DFT results

YS₂Cl₂ (P1̄) by DFT-HSE06 -> calculated least direct gap 2.49 eV, calculated band gap with spin-orbit coupling 2.37 eV
lithium nitride hydride (I4₁/a) by DFT-HSE06 -> calculated least direct gap 3.41 eV, calculated band gap with spin-orbit coupling 3.01 eV
RbKN₆ (I422) by DFT-r2SCAN -> calculated least direct gap 4.69 eV
C₉H₉NO₅S (P1̄) by DFT-HSE06 -> calculated least direct gap 3.49 eV, calculated band gap with spin-orbit coupling 3.49 eV
NbVCl₆ (niobium vanadium chloride) (P3̄1m) by DFT-HSE06 -> calculated least direct gap 1.45 eV
K2CuRhBr6 (Fm-3m) by DFT-HSE06 -> calculated least direct gap 1.46 eV, calculated band gap with spin-orbit coupling 0.96 eV
MgGeO2 (Pca21), no spin by DFT-r2SCAN -> calculated least direct gap 3.68 eV
C₁₇H₁₅N₂O₂ (Cc) by r²SCAN+rVV10 -> calculated least direct gap 2.01 eV
MgHg₃Se₄ (magnesium mercury selenide) (P4̄3m) by DFT-HSE06 -> calculated least direct gap 0.76 eV
BaSrSn₂Se₄ (barium strontium tin selenide) (P2/m) by DFT-HSE06 -> calculated least direct gap 1.55 eV, calculated band gap with spin-orbit coupling 1.50 eV, calculated least direct gap with spin-orbit coupling 1.50 eV
Zn₃Ti₂O₇ (zinc titanium oxide) (Cmc2₁) by GW (G₀W₀@r²SCAN) -> calculated least direct gap 4.57 eV, quasiparticle weight at conduction bottom 0.73, calculated band gap with spin-orbit coupling 4.50 eV, calculated least direct gap with spin-orbit coupling 4.57 eV
ZnCo(HPO₃)₂·5H₂O (P1̄) by DFT-HSE06 -> calculated least direct gap 5.06 eV
AgGdBaTe₂Se (Cmcm) by DFT-HSE06 -> calculated least direct gap 1.49 eV, calculated band gap with spin-orbit coupling 1.32 eV
germania (C2/c) by DFT-HSE06 -> calculated least direct gap 5.34 eV, calculated band gap with spin-orbit coupling 5.19 eV; vs experimental value: GeO2 (rutile, P42/mnm): band gap = 4.68 eV, band gap = 4.6 eV (single crystal, spectroscopic ellipsometry)
Mo2SiO5 (R32) by DFT-r2SCAN -> calculated least direct gap 0.14 eV
Ca₂NbMoO₆ (calcium niobium molybdenum oxide) (C2/m) by DFT-HSE06 -> calculated least direct gap 2.11 eV
BeCdGe2As4 (I-4) by DFT-HSE06 -> calculated least direct gap 1.10 eV, calculated band gap with spin-orbit coupling 0.90 eV, density 5.24 g/cm³, energy above competing phases 41 meV/atom
CaAuF₅ (calcium gold fluoride) (P1̄) by DFT-r2SCAN -> calculated least direct gap 3.04 eV, calculated band gap with spin-orbit coupling 2.86 eV
LiRhSe₂ (lithium rhodium selenide) (P3̄m1) by DFT-HSE06 -> calculated least direct gap 1.55 eV, calculated band gap with spin-orbit coupling 1.27 eV
InNpBr₄ (indium neptunium bromide) (C2/c) by DFT-HSE06 -> calculated least direct gap 3.30 eV
BiInO₄ (bismuth indium oxide) (Cmmm) by DFT-HSE06 -> calculated least direct gap 0.94 eV, calculated band gap with spin-orbit coupling 0.99 eV, density 8.12 g/cm³
TlPuCl6 (R-3) by DFT-HSE06 (remark: HSE06's gap comes out well under the semilocal one, so its electrons may have settled in another state) -> calculated least direct gap 0.38 eV
RbMnI2Br (I4cm) by DFT-HSE06 -> calculated least direct gap 3.75 eV, calculated band gap with spin-orbit coupling 3.44 eV
La₂NiScS₅ (lanthanum nickel scandium sulfide) (Cmc2₁) by DFT-HSE06 -> calculated least direct gap 0.38 eV
CdTlCsTe₂Se (Cc) by DFT-HSE06 -> calculated least direct gap 1.20 eV
Tl₂SrO₄ (thallium strontium oxide) (Pnma) by DFT-HSE06 -> calculated least direct gap 1.19 eV, calculated band gap with spin-orbit coupling 1.17 eV, calculated least direct gap with spin-orbit coupling 1.17 eV
Sr₃BN₃ (P4/mmm) by DFT-HSE06 -> calculated least direct gap 1.34 eV, calculated band gap with spin-orbit coupling 1.30 eV
chalcopyrite BeGeN₂ by DFT-HSE06 -> calculated least direct gap 4.52 eV; vs experimental value: BeGeN2 (Pmc21): band gap = 4.9 eV (powder, diffuse reflectance)
Ba₂BiAmO₆ (barium bismuth americium oxide) (C2/m) by DFT-HSE06 -> calculated least direct gap 1.59 eV
C₁₄H₁₈Fe (P1̄) by DFT-HSE06 -> calculated least direct gap 2.87 eV
CuZnAuGeTe4 (I-4) by HSE06+D3 -> calculated least direct gap 0.79 eV, density 6.94 g/cm³, energy above competing phases 27 meV/atom
Tl₃UF₇ (thallium uranium fluoride) (Cm) by DFT-HSE06 -> calculated least direct gap 3.31 eV